vdW-DF2 predicts that empressite (AgTe) (remark: it relaxed far from the starting structure) has a calculated band gap of 0.48 eV. In experiments on it, the band gap is 0.73 eV (orthorhombic). N12-SX gives GdNbO₄ (space group I4₁/amd) a calculated band gap of 5.60 eV. Experimentally, GdNbO4 (C2/c) has an optical gap of 4.93 eV (from a fit that allows for excitons, at an unstated temperature, by diffuse reflectance, on a powder). DFT-HSE06 predicts that C12H12Br4O2 (space group C2/c) has a calculated band gap of 4.37 eV. DFT-r2SCAN predicts that InZrS₂ (space group R3m) has a calculated band gap of 0.00 eV. N12 gives HfZrSi (space group P4/nmm) (on the lattice of HfTiSi) a calculated band gap of 0.00 eV. DFT-HSE06 gives double perovskite Ca₂AlNbO₆ a calculated band gap of 5.18 eV. DFT-HSE06 gives Na₂BaCeSe₄ (space group P2/m) a calculated band gap of 1.55 eV. DFT-HSE06 gives Ca6Ge2NS (space group P21/c) a calculated band gap of 0.00 eV. DFT-HSE06 gives Cs5BrCl4 (space group I4/m) a calculated band gap of 5.77 eV. DFT-HSE06 gives CdCrO₃ (space group P1̄) a calculated band gap of 1.96 eV. DFT-HSE06 predicts that BeZn3Se4 (space group I-42m) has a calculated band gap of 2.91 eV. HISS+SOC gives La2PdSi (space group Amm2) a calculated band gap of 0.00 eV. DFT-HSE06 predicts that Pt₇SnSb₂ (space group I4/mmm) has a calculated band gap of 0.00 eV. DFT-r2SCAN gives NaCuPuS₃ (space group Cmcm) a calculated band gap of 0.20 eV. DFT-HSE06 predicts that Tl3MnV2F9 (space group P-3m1) has a calculated band gap of 2.33 eV. DFT-HSE06 predicts that RbSr(BH₄)₃ (space group Pna2₁) has a calculated band gap of 7.15 eV.